Simulation summary

- monoclinic strontium calcium orthosilicate [P2₁/c]: an estimate of Ce³⁺'s light (PBEsol ΔSCF and a learned potential's force constants) predicted Stokes shift ΔS of the Ce³⁺ activator 0.35 eV, estimated FWHM of each of the two Ce³⁺ emission bands at room temperature 235 meV
- hexagonal LaI₂F [P6₃/mmc]: an estimate of Ce³⁺'s light (PBEsol ΔSCF and a learned potential's force constants) predicted Stokes shift ΔS of the Ce³⁺ activator 0.16 eV, estimated FWHM of each of the two Ce³⁺ emission bands at room temperature 157 meV
- orthorhombic strontium lutetium oxide [Pnma]: an estimate of Ce³⁺'s light (PBEsol ΔSCF and a learned potential's force constants) predicted Stokes shift ΔS of the Ce³⁺ activator 0.25 eV, estimated FWHM of each of the two Ce³⁺ emission bands at room temperature 213 meV